Simulation summary

| Formula | Space group | Case | observed | Method | Remark | Result |
|---|---|---|---|---|---|---|
| Sc2NiGe3 | Cm | - | - | r2SCAN meta-GGA | - | elastic stiffness constant C11 172 GPa; elastic stiffness constant C12 87.8 GPa; elastic stiffness constant C13 49.3 GPa; elastic stiffness constant C22 176 GPa; elastic stiffness constant C23 78.3 GPa; elastic stiffness constant C33 171 GPa |
| Ba₃O₂F | Immm, orthorhombic | - | - | r2SCAN meta-GGA | - | orbital-resolved DOS at E_F for Ba 5d (eV⁻¹ per Ba atom) 0.48; orbital-resolved DOS at E_F for O 2p (eV⁻¹ per O atom) 0.022; orbital-resolved DOS at E_F for F 2p (eV⁻¹ per F atom) 0.013 |
| BiB3S6 | P1 | - | - | r²SCAN shifted to the HSE06 gap | - | long-wavelength refractive index 2.83; clamped-ion dielectric permittivity ε(∞) 8.04; index of refraction n for 589 nm light 3.31; Δn(λ → ∞) 0.196; Δn at 589 nm 0.610; threshold energy for direct absorption of 1 per micrometer 2.06 eV |
| α-tin | Fd3̄m, cubic | +2% biaxial strain in the (111) plane | unstrained Sn (Fd-3m): volume 34.19 Å³/atom (diffraction) | optB88-vdW | - | atomic volume 38 A^3/atom |
| YWN3 | Cmcm | at 300 K | - | r2SCAN meta-GGA | - | median phonon mean free path for heat conduction 57 nm; median heat-carrier speed 3.0 km s⁻¹; thermal-conductivity-weighted median phonon lifetime 18 ps |
| Pm-3m TbZn(100) on P42/nmc HfO2(001) | - | - | - | r²SCAN+rVV10 | this method failed a lab check: work of separation | work of separation per unit area 2.75 J/m2 |
| Li3US4 | I4/mmm | - | - | r2SCAN meta-GGA | - | net magnetic moment μ 0.0 μ_B/atom |
| Hf₂TiSe₆ | P3̄m1, trigonal | - | - | rVV10 | - | G_Hill 23.08 GPa; Young's modulus E in the Hill approximation 57.14 GPa; elastic stiffness c11 109.0 GPa; elastic stiffness c12 24.23 GPa; elastic stiffness c13 12.94 GPa; elastic stiffness c33 43.63 GPa |
| Ba₂AlNpS₆ | Fm3̄m, cubic | - | - | r2SCAN meta-GGA | - | ε_2^inter(3 eV) 3.8; ε_2^inter(5 eV) 7.3 |
| Sr2Pd | C2/m | - | - | r²SCAN+rVV10, from the Fermi surface | - | mean plasma energy ħω_p 2.56 eV |
| Rb₂LiUSe₄ | P2/m, monoclinic | - | - | r²SCAN+rVV10 | - | electron effective mass 9.00 mₑ |
| cubic RbMnF₃(100) grown on cubic GaAs(100) | - | - | - | r²SCAN+rVV10 with HSE06 band edges | - | hole barrier from RbMnF₃ into GaAs -1.52 eV; electron barrier from GaAs into RbMnF₃ 2.66 eV |
| Zn₃CrN₄ | Pmn2₁, orthorhombic | - | - | r²SCAN with spin–orbit coupling | - | valence-band spin splitting Δ_v 0.00 meV; spin-orbit-induced spin splitting in the conduction band 0.00 meV |
| Sr₂Ni₄Mg₃Zn₃ | Cmmm, orthorhombic | - | - | BLYP | - | ΔH_f -0.3 eV atom⁻¹ |
| Mg₂Pt | I4/mcm, tetragonal | Ni at infinite dilution | - | r2SCAN meta-GGA | it replaces Pt | ΔH_soln (at solute saturation) 0.24 eV; solute relaxation volume -5.9 Å³ per solute atom |
| ZnC2O4 | P21/c | C vacancy, in the growth that favours it most | - | r²SCAN with HSE06 band edges | - | E_form (E_F at midgap) 3.27 eV |